First-principles data

Ba5Bi2OSe (P4/mmm, No. 123), using the Ba5Bi2OTe cell parameters by PBEsol => theoretical smallest direct gap 0.459 eV
Au6Ba2MgSi (R-3m, No. 166) by r²SCAN => reflectance (450 nm) 54 %, reflectance (550 nm) 51 %, reflectance (633 nm) 57 %, reflectance (650 nm) 59 %
CuFe2Pd6 (Fmmm, No. 69) by r²SCAN => states at the Fermi level per eV per atom of its element (Fe 3d) 0.93, states at the Fermi level per eV per atom of its element (Pd 4d) 0.31, states at the Fermi level per eV per atom of its element (Cu 3d) 0.16
GdO24Sc14Ti (P1, No. 1) by r²SCAN => shear modulus 83 GPa, Young's modulus 215 GPa
Bi2Nb (C2/m, No. 12) by r²SCAN+rVV10 => states at the Fermi level per eV per atom of its element (Nb 4d) 0.38, states at the Fermi level per eV per atom of its element (Bi 6s) 0.008, states at the Fermi level per eV per atom of its element (Bi 6p) 0.071
Ag2BiY5 (I4/mcm, No. 140) by r²SCAN => volume 27.5 Å³ per atom
Ca3MgPa2N6 (C2/m) by r²SCAN => r2SCAN gap without the coupling 1.54 eV
Rb2S4SrU (P2/m, No. 10) by r²SCAN+rVV10 => nearest neighbours (U–S) 2.68 Å, nearest neighbours (Sr–S) 2.96 Å, nearest neighbours (Rb–S) 3.25 Å
C4NO3Ti8 (R-3m, No. 166), Si atom occupying a C lattice site (site 1 of 2), dopant: Si, 25% by SCAN+rVV10 => density of states within about 0.4 eV of the Fermi level 0.397 states/eV per atom
Ba2CaH6O16P4 (P21/c, No. 14) by r²SCAN => elastic constant (C11) 96.8 GPa, elastic constant (C12) 36.6 GPa, elastic constant (C13) 54.6 GPa, elastic constant (C22) 64.2 GPa, elastic constant (C23) 44.9 GPa, elastic constant (C33) 108 GPa
KSnSb (P63mc), at 300 K by r²SCAN+rVV10 => lattice thermal conductivity within one 100 nm grain (a) 1.7 W/(m K), lattice thermal conductivity within one 100 nm grain (b) 1.7 W/(m K), lattice thermal conductivity within one 100 nm grain (c) 1.2 W/(m K)
Co2P-type FeMnP by r²SCAN => mean phonon frequency 267 cm-1, Debye temperature of the mean phonon frequency 512 K, widest phonon gap 26 cm-1, zero point energy 49.6 meV/atom, isochoric specific heat at 298 K 0.455 J/(g K)
BaNpSe3 (Pnma) by r²SCAN+rVV10 => energy above hull 0.0 meV/atom, cohesive energy 5.02 eV/atom, density 6.84 g/cm³
rock-salt CaS (Fm-3m) by G₀W₀@r²SCAN => theoretical excess of the least direct gap over the band gap by G0W0, before the exciton 0.90 eV
Fe2MnNi (P4/mmm, No. 123), 2.5 GPa by PBEsol+DMFT => largest lasting moment of a d shell in the paramagnet 3.151 μB, largest instantaneous moment of a d shell 3.423 μB
CaMoO4 (calcium molybdate) (I41/amd, No. 141) by HSE06 => theoretical least direct gap 5.28 eV, theoretical band gap with spin-orbit coupling 5.27 eV [observed: CaMoO4 (tetragonal scheelite, I41/a): band gap 4.5 eV (single crystal, optical absorption), band gap 3.79 eV (powder, UV-vis diffuse reflectance)]
F5MoN2 (Immm, No. 71) by r²SCAN+U+rVV10 => mean phonon frequency (Mo) 266 cm-1, mean phonon frequency (N) 483 cm-1, mean phonon frequency (F) 294 cm-1
SrPdTe (P-6m2) by HSE06 (remark: doubtful: it includes the strain energy of another functional's geometry) => energy of formation -1.38 eV per atom
Cu6ILuO8 (Fm-3m, No. 225) by r²SCAN => mean Bader charge (Lu) 2.25 e, mean Bader charge (Cu) 1.18 e, mean Bader charge (I) -0.57 e, mean Bader charge (O) -1.10 e
a-SiO2–Ir3W interface by r²SCAN (remark: a learned potential made the glass) => effective work function 4.720 eV, work function of the parted electrode 4.957 eV, unrelaxed work of separation 0.741 J/m²
BaO2Sr (R-3m, No. 166) by r²SCAN => mean linear thermal expansion (100 K) 8.9 ppm/K, mean linear thermal expansion (200 K) 12.7 ppm/K, mean linear thermal expansion (300 K) 13.8 ppm/K, mean linear thermal expansion (400 K) 14.3 ppm/K, mean linear thermal expansion (500 K) 14.5 ppm/K, mean linear thermal expansion (700 K) 14.7 ppm/K
CdSbS2Cl (Pnma), interstitial H by r²SCAN with HSE06 band edges => zero phonon line (hole capture at charge -1) 1.42 eV, classical barrier to nonradiative capture (hole capture at charge -1) 0.03 eV
Sb2Se5Sn2 (P-3m1, No. 164), Ge atom occupying a Sb lattice site, 1 in every 8 substituted by r²SCAN+rVV10 => substitution energy 0.19 eV
BiI3 (bismuth triiodide) (P-31m, No. 162), holes by HSE06 + SOC => Seebeck coefficient at 300 K (doping 1e+18 per cm³) 575 μV/K, Seebeck coefficient at 300 K (doping 1e+19 per cm³) 380 μV/K, Seebeck coefficient at 300 K (doping 1e+20 per cm³) 211 μV/K, Seebeck coefficient at 300 K (doping 1e+21 per cm³) 83 μV/K
NaMnFe2(PO4)3 (C2/c) by r²SCAN+U => net moment 0.00 μB per atom
Ca4O10Ti3 (Pbca, No. 61), (001) face, outermost layer O, subsurface Ca by r²SCAN => outer atoms move out from slab middle (O) -0.02 Å
In5Sn3 (P4/mmm, No. 123) by r²SCAN (remark: doubtful: the k-mesh, or the interpolation on it, may be too coarse) => lattice constant a 3.519 Å, lattice constant c 17.23 Å
Rb2Na4Co2O5 (P42/mnm) by r²SCAN+U and HSE06 => strongest infrared line 612 cm-1, strongest infrared line's intensity 1464 km/mol, total infrared intensity 4719 km/mol, highest polar longitudinal frequency 716 cm-1
As4Ga2MgSi (I-42m, No. 121), vanadium atom occupying a Mg lattice site by r²SCAN with HSE06 band edges (remark: further charges may be stable) => emission width at 300 K (hole capture at charge 0) 0.25 eV
P7Pb (P21/c, No. 14), electrons by HSE06 + SOC => Seebeck coefficient at 600 K (doping 1e+18 per cm³) -647 μV/K, Seebeck coefficient at 600 K (doping 1e+19 per cm³) -450 μV/K, Seebeck coefficient at 600 K (doping 1e+20 per cm³) -256 μV/K, Seebeck coefficient at 600 K (doping 1e+21 per cm³) -89 μV/K
Mg6ScZn6 (Immm, No. 71) by r²SCAN => states at the Fermi level per eV per atom of its element (Sc 3d) 0.92, states at the Fermi level per eV per atom of its element (Zn 3d) 0.005
GeLa6P2Se3 (C2/m, No. 12) by r²SCAN+rVV10 => elastic constant (C46) -10.0 GPa